DFT results

Experimentally, RuZr (Pm-3m) has a volume of 17.21 Å³/atom (diffraction). Calculations on B2 RuZr (space group Pm-3m, No. 221) with DFT (PBEsol) yield a volume of 16.9 Å³ per atom.
With r²SCAN+rVV10, we obtain for NaNb2S4 (space group Pmm2, No. 25) a volume of 20.1 Å³ per atom.